| Formula | Space group | Case | Theory | Remark | Result | measured |
|---|---|---|---|---|---|---|
| YNaO2 | R-3m, No. 166 | - | r2SCAN meta-GGA | - | formation energy -3.06 eV per atom | - |
| HfO2 | Pca21 | Sr on Hf's site next to interstitial H | HSE06 hybrid DFT | the host may rearrange around Sr_Hf–H_i(+2); shallow levels aren't counted | highest stable charge 2 e | - |
| Au6ZrSc | Pmm2, No. 25 | - | r2SCAN meta-GGA | - | mean interband ε2 from 800 to 2500 nm 35 | - |
| CrTeBr | P3m1, No. 156 | - | r²SCAN+rVV10 | - | magnetisation 0.44 T | - |
| MnCo3Pt12 | P4/mmm | - | r2SCAN meta-GGA | - | states at the Fermi level 0.82 per eV per atom | - |
| NiTa2O6 | P321 | - | r²SCAN+U | - | Curie Weiss temperature -5.7 K | NiTa2O6 (P42/mnm): Curie-Weiss temperature = -32 K (from the magnetic susceptibility, on a powder) |
| AlRuY4 | C2/c, No. 15 | - | r2SCAN meta-GGA | - | interband ε2 (0.5 eV) 72; interband ε2 (0.75 eV) 41; interband ε2 (1 eV) 31; interband ε2 (1.25 eV) 23; interband ε2 (1.5 eV) 20; interband ε2 (2 eV) 14 | - |
| AuBO3 | P21/c | - | r²SCAN+rVV10 | - | field gradient's asymmetry (B) 0.50 | - |
| Cs2AgSbCl6 double perovskite | Fm-3m | - | r²SCAN + SOC | - | undoped Seebeck coefficient with scattering by density of states (900 K) -216 μV/K | - |
| ZrAg3F7 | Cm, No. 8 | - | r2SCAN meta-GGA | - | mean Bader charge (Ag) 0.80 e; mean Bader charge (Zr) 2.87 e; mean Bader charge (F) -0.75 e | - |
| Fr2LiTmAt6 | Fm-3m | - | r²SCAN+rVV10 shifted to the HSE06 gap | 4f levels left out | refractive index at long wavelengths 2.13; electronic permittivity 4.53; refractive index at 589 nm 2.24; Abbe number 13; onset of direct absorption at 1 per μm 3.59 eV; theoretical onset above band gap 0.16 eV | - |
| Ni2Ge3O8 | R-3m, No. 166 | - | r²SCAN+U | - | largest atomic moment 1.69 μB; magnetisation 0.00 T; lead of parallel spins over the best other order -85 meV per magnetic atom | - |
| UEu2K4Ge4O16 | P-1, No. 2 | - | r2SCAN meta-GGA | - | elastic constant (C24) -5.5 GPa; elastic constant (C25) 4.8 GPa; elastic constant (C26) 1.2 GPa; elastic constant (C34) -5.1 GPa; elastic constant (C35) 3.6 GPa; elastic constant (C36) 5.6 GPa | - |
| Ti2ZnMgO6 | R3, No. 146 | (0001) slab | r2SCAN meta-GGA | - | surface energy 0.99 J/m² | - |
| CaIrZnSn | C2/m | - | r2SCAN meta-GGA | - | quadrupole coupling size (Zn) 26.0 MHz; highest NQR line (Zn) 7.81 MHz; field gradient Vzz (Sn) 16.0 ×10²¹ V/m²; field gradient's asymmetry (Sn) 0.24 | - |
| Mo5Ge3C | P63/mcm, No. 193 | Si dopant on a C site (Si_C), 1 of 4 replaced | vdW-DF3-opt1 | - | density of states within about 0.4 eV of the Fermi level 0.800 states/eV per atom | - |